Within GGA-PBEsol, Sc2S [P63mc] is found to have an enthalpy of formation of -1.33 eV/atom.
Within r²SCAN+rVV10, Sb2Se3 [C2/m] is found to have a bulk modulus B_0 of 28 GPa. When Sb2Se3 (Pnma) is measured, the bulk modulus is 32.7 GPa (powder, pressure-volume equation of state).